DFT results

U2RuPt3Si4 (P-4m2) by DFT-r2SCAN → net moment 0.00 μB per atom
LiFeVO4 (Pnma) by r2SCAN+U → net moment 0.00 μB per atom
TlCu4F7 (Immm) by DFT-r2SCAN → net moment 0.17 μB per atom
CrSeS (C2/m) by r2SCAN+rVV10 → net moment 0.73 μB per atom
TiPdZn (P-62m) by DFT-r2SCAN → net moment 0.22 μB per atom
Ba3Tb2O5Cl2 (I4/mmm), +2.4% biaxial strain in the (110) plane, other dimensions held by DFT-r2SCAN → net moment 1.00 μB per atom
TiTaNbO4N2 (P-1) by DFT-r2SCAN → net moment 0.00 μB per atom
Sc2TiIn3 (P4/mmm) by DFT-PBEsol (remark: doubtful: two programs disagree under PBEsol) → net moment 0.13 μB per atom
dibarium nitride (Ba2N) (R3m) by r2SCAN+rVV10 → net moment 0.00 μB per atom
Rb2CdPd3F12 (C2/m) by DFT-r2SCAN → net moment 0.00 μB per atom
Cm3CdO4 (R-3m) by DFT-PBEsol → net moment 0.00 μB per atom
Ba3Sr4Mg (P4/mmm) by DFT-r2SCAN → net moment 0.02 μB per atom
Na3Se4 (P1) by r2SCAN+rVV10 → net moment 0.00 μB per atom
magnesium boron nitride (Mg3BN3) (P63/mmc) by DFT-r2SCAN → net moment 0.00 μB per atom
UCoGa (P-62m) by DFT-r2SCAN (remark: doubtful) → net moment 0.54 μB per atom [experimental value: saturation moment per atom = 0.2167 μB (spontaneous magnetization)]
Mn2Co3Al(010) surface (Cmmm), 17.8 Å thick film by optB88-vdW → net moment 1.36 μB per atom
Mn6InGaC2 (Fm-3m), +1% uniaxial strain along [001] by DFT-PBEsol → net moment 0.82 μB per atom
Hg3BeSe4 (I-42m) by r2SCAN+rVV10 → net moment 0.00 μB per atom
NiCoS2 (P3m1) by r2SCAN+rVV10 → net moment 0.00 μB per atom
Lu2Cu3FeO6 (C2/m) by r2SCAN+U → net moment 0.00 μB per atom
nickel germanate (Ni2GeO4) (Fd-3m), -3% [110] uniaxial strain by DFT-r2SCAN → net moment 0.57 μB per atom
Ra4OF6 (P42/nmc) by DFT-r2SCAN → net moment 0.00 μB per atom
perovskite scandium chromite by DFT-HSE06 (remark: not the ground state) → net moment 0.60 μB per atom
CaEuCu2As2 (P-3m1) by DFT-r2SCAN → net moment 1.17 μB per atom